Experiment gives CsNiF3 (P63/mmc) a volume of 17.60 Å³/atom (diffraction).
Q: What does DFT (PBE) give for hexagonal CsNiF3 [P63/mmc, no. 194] (compare: structure)?
A: The V_atom (PBE) is 18.68 Å^3/atom, the formation energy ΔEf at the Perdew–Burke–Ernzerhof level is -2.171 eV atom⁻¹ and the largest atom-resolved magnetic moment from GGA-PBE is 1.63 μB.

Q: What does DFT (PBE) give for tetragonal UMnSbN [P4/nmm, no. 129] (compare: mixture)?
A: The V_atom (PBE) is 17.99 Å^3/atom, the formation energy ΔEf at the Perdew–Burke–Ernzerhof level is -0.649 eV atom⁻¹ and the largest atom-resolved magnetic moment from GGA-PBE is 3.07 μB.

Task: estimate the DFT (PBE) result for rhombohedral BaSrS2 [R-3m, no. 166] (compare: mixture).
Answer: V_atom (PBE) 30.43 Å^3/atom and formation energy ΔEf at the Perdew–Burke–Ernzerhof level -2.138 eV atom⁻¹

Task: estimate the DFT (PBE) result for TiWC2 [P63/mmc] (compare: mixture).
Answer: V_atom (PBE) 10.19 Å^3/atom and formation energy ΔEf at the Perdew–Burke–Ernzerhof level -0.513 eV atom⁻¹

Experimentally, PCl5 (P4/n) has a formation enthalpy of -443.5 kJ/mol, or -0.7661 eV/atom (298 K).
Q: What does DFT (PBE) give for cubic PCl5 [P-43m, no. 215] (compare: elements)?
A: The V_atom (PBE) is 31.42 Å^3/atom and the formation energy ΔEf at the Perdew–Burke–Ernzerhof level is -0.641 eV atom⁻¹.